First-principles data

At the r2SCAN level, NaInSe2 (space group I-42d) shows an atomic volume of 30.3 Å3/atom. Experiment gives NaInSe2 (R-3m) a volume of 23.79 Å³/atom (diffraction).